| formula | symmetry | system | functional | remark | top zone-centre optical mode [cm⁻¹] | measured |
|---|---|---|---|---|---|---|
| MgIr₃ | Imm2 | under biaxial strain of -2.25% in the (001) plane | PET-OMat-S (machine-learned potential) | without LO-TO splitting | 360 | - |
| CaCo₂SiSb | I4mm | under biaxial strain of -1.2% in the (001) plane | r2SCAN | without LO-TO splitting | 400 | - |
| BaTiH4 | R-3m | - | r2SCAN | without LO-TO splitting | 1552 | - |
| Sc₄Zn₃Ga | R-3m | - | PET-MAD-S 1.6 (machine-learned potential) | without LO-TO splitting | 218 | - |
| In₂Al₂PAs₃ | P-4m2 | under biaxial strain of -1% in the (110) plane | rev-vdW-DF2 | without LO-TO splitting | 364 | - |
| AgAu₂In | P4/mmm | - | PBEsol | without LO-TO splitting | 148 | - |
| YRh₄Ga₂Al | R-3m | - | PBEsol | without LO-TO splitting | 362 | - |
| orthorhombic tridymite (SiO2) | C2221 | +0.5% biaxial strain in the (001) plane | PBEsol | without LO-TO splitting | 1233 | unstrained SiO2 (rutile (stishovite), P42/mnm): highest zone-centre phonon = 967 cm⁻¹ (Raman scattering) |
| BaSrCd₂Zn₂ | P-3m1 | - | HSE06 | without LO-TO splitting | 124 | - |
| NbVO₅ | Pnma | - | r2SCAN | without LO-TO splitting | 1046 | - |
| CaCd₂P₂ | P-3m1 | - | r2SCAN | without LO-TO splitting | 256 | - |
| LaAu | Cmcm | - | r2SCAN | without LO-TO splitting | 121 | - |